Calculations on L12 Pd3Sn (Pm-3m) (-3% biaxial strain in the (001) plane) with r2SCAN yield a volume of 16 Å³/atom. When unstrained Pd3Sn (Pm-3m) is measured, the volume is 15.61 Å³/atom (diffraction).